Simulation summary

Calculations on CdSnPAs (space group No. 160) with r2SCAN-L yield a DOS within ~0.2 eV of EF of 0.069 states/eV per atom.
With rev-vdW-DF2, we obtain for W6S8Te3Se (space group No. 8) a density of 8.199 g/cm³, a ⟨dNN⟩ of 2.496 Å, a lattice parameter along the a axis of 40.41 Å, a cell length b of 3.264 Å, a c-axis length of 5.646 Å and a conventional unit cell angle β of 97.76 deg.
Calculations on LaAuInGe2 (space group No. 119) with MACE-MPA-0 (machine-learned potential) yield a ΔEf of -0.5 eV per atom.
With r2SCAN+rVV10, we obtain for HfNCl (space group R-3m) (at 600 K) a phonon thermal conductivity of 5.9 W/m·K, a kL (no isotope scattering) of 6.0 W/m·K, a phonon thermal conductivity for a grain size of 100 nm of 4.5 W/m·K, a lattice thermal diffusivity of 2.6 mm²/s, a constant-volume volumetric heat capacity ρc_v of 2.30 MJ/(m³ K) and a mode-heat-capacity-weighted average anharmonic linewidth as a percentage of frequency of 2.0.
With r2SCAN, we obtain for Ce3NiPt2In3 (space group P-62m) a Ce 5d orbital occupancy per atom of 2.2, a Ce 5d-band center vs. EF (occupied states) of -2.54 eV, a Ce 4f orbital occupancy per atom of 1.2, a Ce 4f-band center vs. EF (occupied states) of -0.27 eV, a Ni 3d orbital occupancy per atom of 8.9 and a Ni 3d-band center vs. EF (occupied states) of -1.60 eV.
Experimentally, BaTiS3 (P63/mmc) has a bulk modulus of 55.4 GPa (powder, synchrotron XRD in a diamond anvil cell). With MACE-MPA-0 (machine-learned potential), we obtain for BaTiS3 (space group No. 221) a bulk modulus B of 66 GPa.
Calculations on LiTl2TiCl6 (space group No. 148) with r2SCAN+rVV10 (remark: doubtful: it includes the strain energy of another functional's geometry) yield a ΔEf of -1.7 eV per atom.
Calculations on N2S3O (space group No. 9) (pressurized to 4 GPa) with HSE06+D3(BJ) yield a theoretical E_gap of 2.9 eV.
With r2SCAN+U, we obtain for MnCrGeO6 (space group P42nm) a high-frequency edge of the phonon DOS of 810 cm⁻¹, an average phonon wavenumber of 437 cm⁻¹, a Debye temperature from the mean lattice vibrational frequency of 839 K, a largest phonon band gap of 14 cm⁻¹, a zero-point energy correction of 81.3 meV atom⁻¹ and a specific heat cv at 298 K of 0.563 J/g·K.
Calculations on MgNiI4 (space group P2/m) with r2SCAN+U+rVV10 yield a maximum integrated spin magnetization within an atomic sphere of 1.55 Bohr magnetons.
Calculations on TaNi3 (space group Pmmn) (-2% uniaxial strain along [100]) with PBEsol yield a DOS within ~0.2 eV of EF of 0.613 states/eV per atom, an E_strain of 4.923 meV atom⁻¹ and a uniaxial stress (+ tensile, − compressive) of -6.551 GPa.
With r2SCAN, we obtain for Pt3AuSi6 (space group No. 166) a cell volume per atom of 16 Å³/atom.
Calculations on HfPo2Te3 (space group No. 63) with r2SCAN, intrinsic part, bands filled at 300 K yield an intrinsic spin Hall conductivity calculated with r²SCAN of 212 ħ/e S/cm and a SHC for spin along the spin-current direction (r2SCAN) of 283 ħ/e S/cm.
With GFN1-xTB (tight binding), we obtain for Ge3Si5 (space group No. 160) (uniaxial strain ∥ [0001]: +1.6%) a theoretical E_gap of 0.3 eV.
With r2SCAN, we obtain for CaBeAlPN4 (space group P31) a density of 3.36 g/cm³, an E_hull (compound itself excluded from the hull) of 71 meV atom⁻¹ and a cohesive energy per atom of 5.28 eV per atom.
Calculations on Nb6VPd (space group No. 139) with HSE06 (remark: doubtful: it includes the strain energy of another functional's geometry) yield a ΔEf of -0.1 eV per atom.
Calculations on Sr2MgIrO6 (space group I4/m) with r2SCAN yield an average on-site IFC (Sr) of 92 N/m, an average on-site IFC (Mg) of 172 N/m, an average on-site IFC (Ir) of 790 N/m and an average on-site IFC (O) of 201 N/m.
Calculations on cubic Laves phase YRh2 with phonons alone in r2SCAN, at 300 K yield an electronic mean free path ℓ at room temperature from r²SCAN, with any spin–orbit coupling correction included of 7.0 nm and a r2SCAN electron-phonon resistivity at room temperature, SOC-corrected where applicable of 24.49 uOhm cm.
With SevenNet-0+D3(BJ) (machine-learned potential), we obtain for NaLaHf2O6 (space group No. 146) a second-order elastic constant C11 of 274.1 GPa, a second-order elastic constant C12 of 125.9 GPa, a second-order elastic constant C13 of 93.21 GPa, a second-order elastic constant C33 of 179.6 GPa and a second-order elastic constant C44 of -93.33 GPa.
Calculations on Sc5MgRu4 (space group No. 123) with r2SCAN yield an EFG Vzz (Mg) of -0.32 ×10²¹ V/m², an asymmetry parameter η of the Mg EFG tensor of 0.00, a magnitude of the Mg quadrupole coupling constant of 1.56 MHz and a highest pure quadrupole resonance frequency of magnesium of 0.467 MHz.
Calculations on BaV2SbO8 (space group P-3) with r2SCAN+U yield a d(log moment)/d(log volume) of 1.66 and a modulus of hydrostatic compression of 27.8 GPa.
With r2SCAN, we obtain for PdPtB (space group No. 10) a N(EF) with SOC of 0.24 per eV per atom.
With r2SCAN+rVV10, we obtain for a-Ge24Te26Se50 (at.%) (remark: a learned potential made the glass) a density of 4.562 g/cm³, a Young modulus of 16.0 GPa, a ⟨CN⟩ of 2.50, an average bond length of 2.467 Å and a ΔE_form of -0.107 eV per atom.
With r2SCAN, we obtain for Ho6CoTe2 (space group No. 38) (remark: 4f moments left out) a net spin moment of 0.0 μ_B/atom.